compound; symmetry; system; observed; theory; result
La2O2Te; #139; temperature: 300; -; r2SCAN; "lattice thermal conductivity in its best direction at 300 K by the Boltzmann equation in r2SCAN 9.60 W/(m K); lattice thermal conductivity in r2SCAN at 300 K in the worst direction 3.96 W/(m K); ratio of the lattice thermal conductivity in r2SCAN at 300 K in the best direction to that in the worst 2.4; mean lattice thermal conductivity with one isotope of each element at 300 K by the Boltzmann equation in r2SCAN 7.86 W/(m K); mean width of the phonons, as a share of their frequency, in r2SCAN at 300 K 1.6 %; share of the lattice thermal conductivity that is tunnelling between modes at 300 K by the Boltzmann equation in r2SCAN 1 %"
Rh6Te; #123; -; -; PBE; "density 10.95 g/cm³; energy above competing phases 125 meV/atom; cohesive energy 5.22 eV/atom; states at Fermi level 1.27 per eV per atom"
TiMoN; #160; cell parameters taken from TiMoC; -; MACE-MPA-0 (machine-learned potential); lowest optical phonon at the zone centre (negative if imaginary) 130.6 cm⁻¹
HgCd3S3Se; #156; -; -; PBE; calculated smallest direct gap 0.329 eV
ScCoGeH; #129; -; -; r2SCAN; energy above competing phases -10 meV/atom
KLaO2; Fd-3m; -; KLaO2 (R-3m): volume 18.49 Å³/atom (diffraction); r2SCAN; volume 18 Å³/atom
V8O; #136; -; -; PBEsol+DMFT at 600 K with a fixed double counting, paramagnetic; "paramagnet's gap by DMFT 0.0 eV; mass enhancement by DMFT 1.3; electronic heat capacity coefficient γ by DMFT, per formula unit 21.7 mJ/(mol K²); largest instantaneous local moment along one axis by DMFT 1.91 μB; paramagnet's largest lasting local moment along one axis by DMFT 0.2 μB"
ZrCo2Ge2; #139; -; -; PBE; "density 8.00 g/cm³; energy above competing phases 56 meV/atom; cohesive energy 5.22 eV/atom; states at Fermi level 0.59 per eV per atom"